* Cr1 F6 Li1 Sr1 (P312, No. 149): r²SCAN+U Curie temperature 0.38 K, MFA critical temperature T<sub>c</sub> 0.49 K, Curie–Weiss temperature 0.49 K, width of the magnon spectrum 0.12 meV, spin stiffness D 0.40 meV Å², exchange constant A 0.00 pJ/m
* As2 F4 O4 Sr3 (P2<sub>1</sub>/c, No. 14): a hybrid's calculation of manganese's light (HSE06 ΔSCF on r²SCAN+U's structure, scaled to measurement) luminescence energy of divalent manganese 2.31 eV
* Hf5PdSb3 (P63/mcm): DFT (r2SCAN) volume 21 Å³/atom
* ErNi2B2 (C2/c): DFT (r2SCAN) elastic stiffness constant C<sub>44</sub> 86.3 GPa, elastic stiffness constant C<sub>55</sub> 90.9 GPa, elastic stiffness constant C<sub>66</sub> 72.1 GPa, elastic stiffness constant C<sub>15</sub> 5.1 GPa, elastic stiffness constant C<sub>25</sub> -19.5 GPa, elastic stiffness constant C<sub>35</sub> 2.6 GPa
* Mo2Pt2Se7Te (P3m1): MS0 DOS within ~0.4 eV of E<sub>F</sub> 0.482 states/eV per atom
* Ag4 F5 Li1 (I4, No. 79): DFT (r2SCAN) energy above the hull (EAH) 20 meV/atom, cohesive energy 3.29 eV per atom, mass density 6.94 g/cm3
* Pd6 V1 Zn1 (P4/mmm, No. 123): DFT (r2SCAN) EFG tensor eigenvalue V<sub>zz</sub> for V 1.89 ×10²¹ V/m², asymmetry parameter of the electric field gradient at V 0.00, V NQCC (absolute value) 2.38 MHz, highest pure quadrupole resonance frequency of vanadium 0.509 MHz, EFG tensor eigenvalue V<sub>zz</sub> for Zn 0.69 ×10²¹ V/m², asymmetry parameter of the electric field gradient at Zn 0.00
* C<sub>14</sub>H<sub>28</sub>CuN<sub>2</sub>O<sub>12</sub>S<sub>2</sub> (P-1, No. 2): r²SCAN+rVV10 energy above the hull (EAH) 133 meV/atom, cohesive energy 4.43 eV per atom, mass density 1.69 g/cm3